Simulation summary

compound  space group  method  result  experimental value
strontium copper tantalum oxide (Sr2CuTaO6)  Fm-3m, No. 225  DFT (r2SCAN)  Néel temperature 255 K; magnetic ordering temperature in the mean-field approximation 348 K; Curie–Weiss temperature -339 K; bandwidth of the spin-wave dispersion 104 meV; speed of the fastest magnons 71 km/s  -
Zn2MnSbO6  P1, No. 1  r²SCAN+U  Néel temperature 13 K; magnetic ordering temperature in the mean-field approximation 20 K; Curie–Weiss temperature -2.3 K; bandwidth of the spin-wave dispersion 3.5 meV; speed of the fastest magnons 1.2 km/s; lowest spin-wave speed c_min 0.24 km/s  -
sodium molybdenum chloride (NaMoCl6)  P42/m, No. 84  r²SCAN+U+rVV10  Néel temperature 3.2 K; magnetic ordering temperature in the mean-field approximation 11 K; Curie–Weiss temperature -4.5 K; bandwidth of the spin-wave dispersion 7.5 meV; speed of the fastest magnons 4.9 km/s  -
bismuth iron titanium oxide (Bi7Fe3Ti3O21)  Cm, No. 8  DFT (r2SCAN)  Néel temperature 402 K; magnetic ordering temperature in the mean-field approximation 861 K; Curie–Weiss temperature -808 K; bandwidth of the spin-wave dispersion 99 meV; speed of the fastest magnons 37 km/s  -
ScZr2Sn  P4/mmm  DFT (r2SCAN)  Néel temperature 56 K; magnetic ordering temperature in the mean-field approximation 61 K; Curie–Weiss temperature 3.3 K; bandwidth of the spin-wave dispersion 90 meV  -
Sr2FeO3Cl  P4/nmm, No. 129  DFT (r2SCAN)  Néel temperature 349 K; magnetic ordering temperature in the mean-field approximation 781 K; Curie–Weiss temperature -731 K; bandwidth of the spin-wave dispersion 87 meV; speed of the fastest magnons 37 km/s  Néel temperature 311 K (roughly, by Mössbauer spectroscopy, on a powder)
LiCoMnO4  Imma  r²SCAN+U  Néel temperature 12 K; magnetic ordering temperature in the mean-field approximation 30 K; Curie–Weiss temperature 18 K; bandwidth of the spin-wave dispersion 13 meV; speed of the fastest magnons 0.62 km/s; lowest spin-wave speed c_min 0.49 km/s  -
Mn-Al compound MnAl12  Im-3, No. 204  DFT (r2SCAN)  Néel temperature 463 K; magnetic ordering temperature in the mean-field approximation 594 K  -